Calculated properties

* Sr(BF₄)₃ (P6₃/m): HSE computed VBM–CBM gap 0.00 eV
* Sr₂ZnGe₂O₇ melilite: HSE computed VBM–CBM gap 5.03 eV; vs lab value: band gap 4.31 eV (powder, 295 K, diffuse reflectance)